B2AsSb in R3m, rhombohedral, under 2 GPa pressure
functional: DFT-LDA
average volume per atom: 15.2 A^3/atom

TaGaN2 in P3m1
functional: MACE-MPA-0 (machine-learned potential)
average volume per atom: 12.5 A^3/atom

CrUO5(SO4) in P-1, triclinic
functional: r2SCAN+rVV10
average volume per atom: 14.6 A^3/atom

Cu2AgSn in P-6m2, hexagonal
functional: r2SCAN+rVV10+SOC
average volume per atom: 17.4 A^3/atom

Mg8Pd in I4/mmm, tetragonal
functional: GGA-PBE
average volume per atom: 20.9 A^3/atom

cubic SrF2 in Fm-3m, -2.4% biaxial strain in the (001) plane
functional: GGA-PBEsol
average volume per atom: 15.5 A^3/atom
expt.: unstrained SrF2 (Fm-3m): volume = 16.26 Å³/atom (diffraction)

Ba2Sr2Cu2Fe2O9 in P4/mmm, tetragonal
functional: r²SCAN
average volume per atom: 13.8 A^3/atom

KLiHgCl4 in Ama2, orthorhombic
functional: r2SCAN+rVV10
average volume per atom: 26.4 A^3/atom